When Zn<sub>2</sub>Cd<sub>2</sub>STe<sub>3</sub> in Pm is calculated with PET-OMat-S (machine-learned potential), the E<sub>form</sub> is -0.45 eV atom⁻¹.
When Al<sub>2</sub>NiZr in R-3m is calculated with r2SCAN, the principal EFG component V<sub>zz</sub> at the Al site is -1.26 ×10²¹ V/m², the η<sub>Q</sub>(Al) is 0.17, the Al quadrupolar coupling magnitude is 4.46 MHz and the frequency of the uppermost Al NQR line is 1.33 MHz.
We ran r2SCAN on TiUK<sub>2</sub>O<sub>6</sub> in Fm-3m and found that its Ti 3d PDOS per atom integrated over occupied states is 1.9, its occupied Ti 3d band centre relative to the VBM is -2.93 eV, its O 2p PDOS per atom integrated over occupied states is 4.7 and its occupied O 2p band centre relative to the VBM is -1.97 eV.
When Sn<sub>2</sub>Y<sub>5</sub>Ge<sub>2</sub> in Cmce is calculated with r2SCAN, the interband part of Im ε(ω) at a photon energy of 3 eV is 11 and the interband part of Im ε(ω) at a photon energy of 5 eV is 9.0.
We ran r2SCAN+U on AlFeCu<sub>2</sub>O<sub>4</sub> in P-3m1 (300 K) and found that its κ<sub>L</sub> along a in a single 100 nm grain is 13 W/(m·K), its single-grain lattice thermal conductivity κ<sub>l</sub> (b axis, 100 nm grain) is 13 W/(m·K) and its lattice thermal conductivity along the c axis within a single 100 nm grain is 17 W/(m·K).
We ran r2SCAN+U+rVV10 on MnCoO<sub>4</sub> in Pmm2 and found that its E<sub>form</sub> is -1.17 eV atom⁻¹.
We ran HISS on CaY2Au2AgIn3 in Imm2 and found that its electronic DOS in a window of about ±0.4 eV centered on the Fermi energy is 0.346 states/eV per atom.
We ran r2SCAN on GaCo<sub>2</sub>V<sub>2</sub>Sb in I-42d and found that its principal EFG component V<sub>zz</sub> at the V site is 1.15 ×10²¹ V/m², its η<sub>Q</sub>(V) is 0.99, its V quadrupolar coupling magnitude is 1.45 MHz, its frequency of the uppermost V NQR line is 0.277 MHz, its principal EFG component V<sub>zz</sub> at the Co site is 2.41 ×10²¹ V/m² and its η<sub>Q</sub>(Co) is 0.88.
We ran r2SCAN+U on NpK<sub>2</sub>Br<sub>2</sub>Cl<sub>4</sub> in I4/mmm and found that its total magnetic moment per atom is 0.00 μB per atom.
We ran r2SCAN on Al<sub>2</sub>Ag<sub>2</sub>SeS<sub>3</sub> in C2 (300 K) and found that its third-order force as a percentage of the second-order force for classical thermal displacements is 21, its four-phonon share of heat-carrying phonon scattering in per cent is 27 and its wave-like tunneling share of κ<sub>L</sub> in percent is 18.
We ran PBEsol on Cd<sub>2</sub>Sn<sub>2</sub>As<sub>2</sub>BiSb in C2 and found that its wavenumber of the lowest-lying optical phonon at the Brillouin zone centre (negative if imaginary) is 29.47 cm-1.
When AlCu<sub>16</sub>Y<sub>2</sub> in R3m is calculated with r2SCAN, the total magnetic moment per atom is 0.00 μB per atom.
We ran HSE06 + SOC on Pd<sub>2</sub>Ni<sub>2</sub>TiZrHfAs<sub>4</sub> in Pm and found that its thermoelectric power of the undoped crystal at 300 K is 0 μV K⁻¹, its thermoelectric power of the undoped crystal at 600 K is -4 μV K⁻¹ and its thermoelectric power of the undoped crystal at 900 K is -7 μV K⁻¹.
When MnCrTi<sub>3</sub>P<sub>6</sub>O<sub>24</sub> in P1 is calculated with r2SCAN+U, the C<sub>11</sub> is 209 GPa, the C<sub>12</sub> is 91.0 GPa, the C<sub>13</sub> is 70.0 GPa, the C<sub>22</sub> is 169 GPa, the C<sub>23</sub> is 66.8 GPa and the C<sub>33</sub> is 201 GPa.
When scheelite-type MoCaO<sub>4</sub> is calculated with r2SCAN+rVV10, the static k value is 10.8. Experimentally, it has a static permittivity of 10.79.
When L12 Co<sub>3</sub>Ta in Pm-3m ((111) plane strained biaxially by +0.8%) is calculated with HSE06, the V/N is 11.7 A^3/atom. Experimentally, unstrained Co3Ta (Pm-3m) has a volume of 12.36 Å³/atom (diffraction).
When C10H6I2N2O4 in P-1 is calculated with HSE06+D3, the calculated band gap is 2.19 eV.
When the (01-15) face of NbKO<sub>2</sub> in R3m is calculated with r2SCAN (remark: may be polar), the surface formation energy is 1.06 J m-2.
When Sr3In9Al2 in Immm is calculated with r2SCAN, the ħω_p is 4.66 eV, the RMS Fermi velocity is 7.67 ×10⁵ m/s, the product of electrical resistivity ρ and carrier mean free path λ is 18.8 ×10⁻¹⁶ Ω m², the plasma frequency along the direction where it is lowest is 4.41 eV, the ħω_p (max) is 4.95 eV and the ρλ product along the best axis is 16.0 ×10⁻¹⁶ Ω m².
We ran HSE06 on Cd<sub>4</sub>Te<sub>3</sub>Se in Pmm2 and found that its calculated band gap is 1.39 eV.
We ran r2SCAN+rVV10 on InSc<sub>3</sub>Se<sub>4</sub> in Pm and found that its mass density is 5.07 g/cm3, its ΔE vs. competing phases is 25 meV per atom, its cohesive energy is 4.97 eV atom⁻¹ and its DOS at the Fermi level is 0.29 per eV per atom.
When LiMnPuO6 in P-31c is calculated with r2SCAN, the electron DOS effective mass is 11 m₀, the effective DOS N<sub>c</sub> (T = 300 K) is 9.1e+20 cm^-3, the E(next same-spin CB) − E(lowest CB) is 0.00 eV, the energy offset to the CBM of the other spin channel is 0.21 eV, the hole effective mass is 7.4 m₀ and the valence-band density-of-states effective mass is 13 m₀.
When Ba2Pd6PtGe in C2/m is calculated with r2SCAN, the Fermi-level density of states is 0.29 per eV per atom.
When the (021) face of Au<sub>3</sub>Y in Pmmn is calculated with r2SCAN, the surface formation energy is 0.95 J m-2.
We ran r2SCAN+rVV10 on In<sub>2</sub>Ba<sub>3</sub>P<sub>4</sub> in C2/c and found that its c<sub>v</sub> at 298 K is 0.277 J/(g K).
When W<sub>2</sub>GeSi<sub>3</sub> in P4/mmm is calculated with PBEsol, the C33 is 515.3 GPa, the C44 is 197.7 GPa, the Poisson's ratio (Voigt–Reuss–Hill average) is 0.172, the polycrystalline longitudinal elastic wave velocity v<sub>l</sub> is 6.677 km s⁻¹, the shear sound speed (polycrystalline) is 4.204 km s⁻¹ and the elastic-constant Debye temperature T<sub>D</sub> is 575.1 K.
We ran r2SCAN + SOC on CdMnCl4 in R-3m and found that its MAE/V is -0.15 MJ/m³, its E<sub>MCA</sub> is -0.13 meV per magnetic atom and its net spin magnetization is 0.41 T.
We ran HSE06 on Pd on Zr's site in amorphous ZrO2 (remark: this method failed its lab check; a learned potential made the glass) and found that its SD of the (0/-2) level above E<sub>V</sub> over sites is 0.53 eV and its SD of the (-2/-4) level above E<sub>V</sub> over sites is 0.32 eV.
When Cd5S3Se2 in I-4m2 (+2% uniaxial strain along [001], other dimensions held) is calculated with PBEsol, the wavenumber of the lowest-lying optical phonon at the Brillouin zone centre (negative if imaginary) is 36.81 cm-1.
We ran r2SCAN on Sc<sub>4</sub>SeS<sub>4</sub> in C2/m and found that its principal EFG component V<sub>zz</sub> at the Se site is 1.72 ×10²¹ V/m² and its η<sub>Q</sub>(Se) is 0.42.
We ran PBEsol on BaSrGa2H10 in Imm2 and found that its V/N is 12.3 A^3/atom.
We ran r2SCAN+rVV10 on Rb3Sn4Br12 in Im-3 and found that its Fermi-level density of states is 0.14 per eV per atom.